First-principles data

formula	symmetry	case	method	remark	result	observed
Zn$_3$In$_2$F$_8$	C2/m	holes	HSE06+SOC	-	highest power factor over relaxation time (300 K) 7.8 ×10¹⁰ W/(m K² s); highest power factor over relaxation time (600 K) 17 ×10¹⁰ W/(m K² s); highest power factor over relaxation time (900 K) 24 ×10¹⁰ W/(m K² s)	-
Si$_4$CSn$_3$	Pmm2	+2% biaxial strain parallel to (001), zero out-of-plane strain	r2SCAN meta-GGA	-	density of states within about 0.2 eV of the Fermi level 0.112 states/eV per atom; energy relative to the unstrained cell 8.543 meV/atom; mean in-plane stress, positive in tension 3.048 GPa	-
La$_4$AuSeS$_2$	P2/m	-	r2SCAN+rVV10	-	states at Fermi level with spin-orbit coupling 0.81 per eV per atom	-
RbNa2BO3	Pmmn	Na vacancy	r2SCAN with HSE06 band edges	further charges may be stable	unpaired electrons (charge 0) 1; unpaired electrons (charge -1) 0.00	-
Na$_2$Sb(SO$_4$)F$_3$	Cmce	-	r2SCAN meta-GGA	-	volume 14 Å³/atom	volume 13.58 Å³/atom (diffraction)
orthorhombic indium tungstate	-	-	GW (G₀W₀@r2SCAN)	-	calculated band gap 7.1 eV	-
Hf2Ga3	Fdd2	-	r2SCAN meta-GGA	-	states at Fermi level with spin-orbit coupling 0.42 per eV per atom	-
Y2IrAgAl4	Amm2	-	r2SCAN meta-GGA	-	volume 19 Å³/atom	-